| formula | symmetry | system | measured | functional | remark | result |
|---|---|---|---|---|---|---|
| Er2Si2O7 | C2/m | (111) surface, ending in O over ErO, from the bulk band edges | - | DFT (r2SCAN) | 4f levels left out | surface ionization energy 6.71 eV |
| rhombohedral zinc fluorozirconate (ZnZrF₆) | R3̄ | - | - | DFT (r2SCAN) | - | rms displacement along one axis at 0 K (Zn) 0.043 Å; rms displacement along one axis at 0 K (Zr) 0.037 Å; rms displacement along one axis at 0 K (F) 0.070 Å |
| SnCl4·3H2O | P21/c | - | - | r2SCAN+rVV10 | - | field gradient Vzz (Sn) -8.64 ×10²¹ V/m²; field gradient's asymmetry (Sn) 0.26 |
| 4H-SiC with an a-Si₀.₉La₀.₁O₁.₄₂N₀.₃₅ overlayer | - | - | - | r2SCAN with hybrid band edges | a learned potential made the glass | hole barrier 1.489 eV |
| triclinic C₁₂H₉ClN₂O₄ | P1̄ | - | - | r2SCAN+rVV10 | - | energy above hull 510 meV/atom; cohesive energy 4.91 eV/atom; density 1.72 g/cm³ |
| monoclinic MnSb₂O₆Se | C2/c | - | - | r2SCAN+U | - | electrons per atom (filled shells, Mn 3d) 5.1; band centre from the valence band top (filled shells, Mn 3d) -2.88 eV; electrons per atom (filled shells, Sb 5s) 1.6; band centre from the valence band top (filled shells, Sb 5s) -6.72 eV; electrons per atom (filled shells, Sb 5p) 1.5; band centre from the valence band top (filled shells, Sb 5p) -3.99 eV |
| rhombohedral potassium hexafluoroplatinate(V) (KPtF₆) | R3̄ | - | - | hybrid DFT (HSE06) | - | sizes of the largest moments within atomic spheres (Pt) 0.45 μB |
| LiTlS | P4/nmm | interstitial Tl | - | hybrid DFT (HSE06) | further charges may be stable | transition level above valence band (+1/-1) 1.31 eV; transition level below conduction band (+1/-1) 0.20 eV |
| orthorhombic HfBi₂ | Pnnm | - | - | r2SCAN+rVV10 | - | volume 26.4 Å³/atom |
| orthorhombic K₂RuO₃(OH)₂ | P2₁2₁2₁ | - | - | DFT (r2SCAN) | - | Neel temperature 4.4 K; mean field temperature 6.0 K; Curie Weiss temperature -0.53 K; magnon bandwidth 2.2 meV; fastest magnon speed 0.58 km/s |
| β-mercury(II) sulfide | - | - | HgS (F-43m): optical gap 0.54 eV (film, absorption edge from transmission and reflection) | QSGW | - | calculated band gap 0.65 eV |
| rhombohedral In₄Ga₃P₃As₄ | R3m | -3% uniaxial strain along [0001] | - | hybrid DFT (HSE06) | - | calculated band gap 0.82 eV |